Simulation summary

At the PBEsol level, CdZnS2 [P3m1] (on the lattice of CdZnSe2) shows an incompressibility of 34 GPa. According to PBEsol, fcc La has an incompressibility of 27 GPa. Experimentally, it has a bulk modulus of 24.8 GPa (fcc). At the LDA level, cubic TiSiO4 [F-43m] shows an incompressibility of 122 GPa. At the PBEsol level, wurtzite AlN (-1% (0001) biaxial strain) shows an incompressibility of 214 GPa. Measurements on AlN (wurtzite, P63mc) find a bulk modulus of 208 GPa (powder, high-pressure XRD).